Computed values

Within HSE, KTe [Pbam] is found to have a theoretical energy band gap of 1.5 eV.

RbTlMgF6 [Imma] was studied in HSE, where its theoretical energy band gap equals 5.0 eV.

scandium monogermanide [Cmcm] was studied in r²SCAN, where its theoretical energy band gap equals 0.0 eV.

Within PBEsol0, ErO8Tl3V2 [P-3m1] is found to have a theoretical energy band gap of 4.6 eV.

ClFeO4W [P4/nmm] was studied in r2SCAN+rVV10 (remark: not the ground state), where its theoretical energy band gap equals 1.6 eV.

Within r2SCAN+rVV10, GeNi3S5 [P21] is found to have a theoretical energy band gap of 0.4 eV.

In experiments on unstrained Ba3Lu4O9 (R3), the band gap is 5.64 eV (powder, diffuse reflectance). Ba3Lu4O9 [R32] (+5.4% shear strain between [11-20] and [1-100]) was studied in r²SCAN, where its theoretical energy band gap equals 3.6 eV.

SrNi3Sn2 [P63/mmc] was studied in HSE, where its theoretical energy band gap equals 0.0 eV.

La2SSe2 [Immm] was studied in HSE, where its theoretical energy band gap equals 2.4 eV.

Within HSE, GaI6In2Pu [R3] is found to have a theoretical energy band gap of 1.9 eV.

Cl2HgSb2Se2 [C2/m] (under biaxial strain of +2.4% in the (001) plane, other dimensions fixed) was studied in r2SCAN+D3(BJ), where its theoretical energy band gap equals 1.2 eV.

LuSc2InN [P4/mmm] was studied in GGA-PBEsol, where its theoretical energy band gap equals 0.0 eV.